Tc has a first ionization energy of 7.12 eV.

The first ionization energy of Ru is 7.36 eV.

The first ionization energy of Rh is 7.46 eV.

For Pd, the first ionization energy is 8.34 eV.

In the gas phase, Ag has a first ionization energy of 7.58 eV as a free atom.

Cd has a first ionization energy of 8.99 eV.

In the gas phase, In has a first ionization energy of 5.79 eV as a free atom.

Sn's first ionization energy is 7.34 eV.

The element Sb has a first ionization energy of 8.61 eV.

The first ionization energy of the Te atom is 9.01 eV.